First-principles data

optB88-vdW gives a neutral Cu-on-Pd antisite (next to 6 Cu, 3 In and 3 Pd) in Pd4Cu3In2 (C2/m) (36-atom cell) a DOS within ~0.4 eV of E_F of 0.339 states/eV per atom.

DFT (r2SCAN) predicts that a Pt2Ga3/Si(111) Schottky junction has an interface energy of 0.60 J m⁻².

DFT (r2SCAN) gives Ba2PdGa3Ge4 (P-4m2) a per-atom electron population of the occupied Ba(5p) states of 5.9, a band center ε_5p − E_F of occupied Ba states of -13.79 eV, a per-atom electron population of the occupied Pd(4d) states of 9.4, a band center ε_4d − E_F of occupied Pd states of -2.94 eV, a per-atom electron population of the occupied Ga(4s) states of 1.2 and a band center ε_4s − E_F of occupied Ga states of -6.77 eV.

r²SCAN+U gives triclinic Mn3Na2O7 (P-1) an electron DOS mass m_de of 3.9 mₑ, an effective density of states in the conduction band at 300 K of 1.9e+20 cm⁻³, an energy of the next same-spin conduction band above the lowest conduction band of 0.03 eV, a ΔE from CBM to opposite-spin CBM of 0.48 eV, an effective mass of holes of 16 mₑ and a density-of-states mass m_d* for holes of 11 mₑ.

r²SCAN+U gives triclinic MnZn2SbO6 (P1) a largest phonon frequency in the Brillouin zone of 727 cm-1, a highest long-wavelength LO phonon frequency ω_LO of 723 cm-1, a DOS-weighted average phonon frequency ω_av of 355 cm-1, a Debye temperature from the mean phonon frequency of 681 K, a maximum phonon gap width Δω_max of 11 cm-1 and a vibrational zero-point energy of 66.0 meV/atom.

SevenNet-0 (machine-learned potential) gives tetragonal Cu2Hf (I4/mmm) an atomic volume of 15 Å³/atom.

hybrid DFT (HSE06) gives CaCoCl4 (Cmcm) a largest sphere-integrated Co moment magnitude of 2.61 μ_B.

r²SCAN+U+rVV10 gives MnSn2(BO3)2 (C2/m) an avg. Bader charge (Mn) of 1.60 e, an avg. Bader charge (Sn) of 1.41 e, an avg. Bader charge (B) of 2.39 e and an avg. Bader charge (O) of -1.53 e.

DFT (r2SCAN) gives monoclinic PdLi4GeO6 (C2) a closest Ge–O contact distance of 1.90 Å, a closest Pd–O contact distance of 2.00 Å and a closest Li–O contact distance of 2.04 Å.

r²SCAN+rVV10 gives tetragonal OsOCl4 (I4/m) a density of states at the Fermi level with spin-orbit coupling of 0.16 per eV per atom and a cohesion energy calculated with SO coupling of 3.44 eV/atom.

PET-OMAD-S (machine-learned potential) predicts that cubic GaZnScHf (F-43m) has a min. optical phonon freq. at Γ (imag. as negative) of 147.5 cm-1.

DFT (r2SCAN) predicts that cubic GaCuRhMg (F-43m) has an atomic volume of 14 Å³/atom.

hybrid DFT (HSE06) gives hexagonal BiTeI (bismuth telluride iodide) (P6_3mc) a calculated minimum direct band gap of 1.74 eV, a calculated E_g (with SOC) of 0.43 eV and a calculated direct band gap with SOC of 0.45 eV. Measurements on BiTeI (P-3m1) find a band gap of 0.38 eV. Measurements on BiTeI (trigonal polar layered, P3m1) find a band gap of 0.36 eV (optical spectroscopy).

DFT (r2SCAN) gives the (001) surface of Nb6Mo5Mn (Immm) (20.2 Å film) a vacuum work function of 4.5 eV.

DFT (r2SCAN) predicts that monoclinic ZnTl2Rb2F6 (C2/m) has a hull distance of 83 meV/atom, a cohesive energy of 3.55 eV/atom, a D_calc of 5.48 g/cm³ and a DFT+SOC formation energy of -2.387 eV/atom.

DFT (r2SCAN) predicts that Ni4Ga3Ge4 (R-3) has a net magnetic moment μ of 0.0 Bohr magnetons per atom.

r²SCAN+rVV10 predicts that the PdCoO2(01-12) (R-3m)/CrSi2(10-10) (P6_222) interface has a shortest interfacial contact distance of 1.75 Å.

DFT (r2SCAN) predicts that La4Pt2Ga5 (P2/m) has a ħω_p of 3.58 eV, an RMS Fermi velocity of 4.22 ×10⁵ m/s, a ρ·λ of 17.1 ×10⁻¹⁶ Ω m², an ω_p,min of 2.49 eV, an ω_p,max of 4.67 eV and a best-axis ρλ of 10.6 ×10⁻¹⁶ Ω m².

DFT (r2SCAN) gives rhombohedral ZnPd4Mg2La (R-3m) an unscreened free-carrier plasma energy ħω_p of 4.52 eV, a smallest principal value of unscreened ħω_p of 4.47 eV, an energy of the lowest plasmon mode of 11.21 eV, a localized surface plasmon resonance quality factor −ε_1/ε_2 at 633 nm of 1.1, a solar absorptance α_s (opaque) of 31 % and a T_lum (film thickness 10 nm) of 39 %.

DFT (r2SCAN) gives tetragonal AlMg2AgSe4(102) (I-42m) a specific surface energy of 0.5 J m⁻².

r²SCAN+rVV10 gives the NbPd3(101) (I4/mmm)/GeO2(100) (P4_2/mnm) interface (remark: this method failed a lab check: work of separation) an interfacial work of separation of 3.36 J m⁻².

DFT (r2SCAN) gives tetragonal ordered CsNa0.5Li0.5Te (P-4m2) an atomic volume of 38 Å³/atom.

DFT (r2SCAN) predicts that monoclinic ScVO8Se2 (P2_1/c) has an electron Fröhlich parameter α_e of 8.75, a Fröhlich coupling constant α for holes of 4.15, a stabilisation energy of the hole polaron of 290 meV and an effective longitudinal optical phonon frequency of 65 meV.

DFT (r2SCAN) predicts that hexagonal Sc3As2Te (P6_3/mmc) has an arsenic electric field gradient (V_zz) of 1.46 ×10²¹ V/m², a η_Q(As) of 0.00, an As quadrupolar coupling constant C_Q (absolute value) of 11.0 MHz, a maximum arsenic nuclear quadrupole resonance (NQR) frequency of 5.48 MHz, a tellurium electric field gradient (V_zz) of 3.04 ×10²¹ V/m² and a η_Q(Te) of 0.00.